amorphous phosphorus-tellurium-selenium (14 at.% P, 39 at.% Te and 47 at.% Se); r2SCAN+rVV10 (remark: a learned potential made the glass); dens.: 4.755 g cm⁻³; E: 17.1 GPa; average coordination number Z: 2.26; mean nearest-neighbour bond distance: 2.518 Å; formation energy per atom (E_form): 0.0802 eV per atom
hexagonal Cs2SnGe3O9 in #176; r2SCAN; avg. Bader charge (Cs): 0.89 e; avg. Bader charge (Sn): 2.70 e; avg. Bader charge (Ge): 2.48 e; avg. Bader charge (O): -1.32 e
trigonal Ce2SbBr2 in #164; r2SCAN+rVV10; formation energy from the elements: -1.74 eV per atom
orthorhombic BeHg3STe3 in #25; LAK (remark: doubtful: it includes the strain energy of another functional's geometry); formation energy from the elements: -0.06 eV per atom
cubic BN in #216; BEEF-vdW; a: 3.627 Å; vs observed: a = 3.616 Å (zincblende, X-ray powder diffraction)
trigonal Zr2CN in #156; PBEsol; formation energy from the elements: -1.46 eV per atom
amorphous Si22.6Ge8.8Al2.4O66.3; r2SCAN+rVV10 (remark: a learned potential made the glass); dens.: 2.614 g cm⁻³; E: 60.603 GPa; average cation coordination number: 4.000; mean nearest-neighbour bond distance: 1.660 Å; formation energy per atom (E_form): -2.645 eV per atom
tetragonal intermetallic LaNi2Ga2 in #139; r2SCAN (remark: elastically unstable); elastic constant C11: 148 GPa; elastic constant C12: 68.0 GPa; elastic constant C13: 91.0 GPa; elastic constant C33: 145 GPa; elastic constant C44: 45.2 GPa; elastic constant C66: -7.2 GPa
monoclinic LiLa2AuO6 (lithium lanthanum gold oxide) in #14, element: Au; a learned potential, harmonic, on a structure that the potential relaxed and DFT didn't; wavenumber of the lowest-lying q = 0 optical phonon computed with an ML potential (negative for an unstable mode): 81 cm^-1; ML-potential frequency of the top Gamma-point phonon excluding the LO shift: 635 cm^-1; lowest vibrational wavenumber among modes that double the unit cell (machine-learned force field, negative when imaginary): 58 cm^-1; largest imaginary phonon frequency from a machine-learning potential (given as negative, 0 if none): 0 cm^-1; MLIP maximum phonon frequency: 674 cm^-1; ⟨ω_ph⟩ (ML potential): 331 cm^-1
TaFeNiIr in Pmmm; r2SCAN + spin-orbit coupling; magnetocrystalline anisotropy constant: 1.52 MJ/m³; magnetocrystalline anisotropy energy: 0.51 meV per magnetic atom; magnetocrystalline anisotropy field μ₀H_A: 9.4 T; magnetic hardness parameter: 3.40; theoretical limit of the magnetic energy product (BH)_max: 33 kJ/m³; net spin magnetization: 0.41 T
orthorhombic intermetallic La4Pd3Sn in #25; r2SCAN; G: 18.5 GPa; E: 50.6 GPa; Poisson ratio (ν): 0.37; crystallographic density D_x: 7.52 g cm⁻³; K: 65.4 GPa; universal anisotropy index A^U: 0.47
AgAuTeSe3 in P21/m, Br on Se's site, site 4f at 0.06 0.01 0.29, in the growth that favours it most; r2SCAN+rVV10 with HSE06 band edges (remark: further charges may be stable); energy of formation for net charge +1 with the electron chemical potential at the VBM: 1.32 eV; energy of formation for net charge 0 with the electron chemical potential at the VBM: 1.52 eV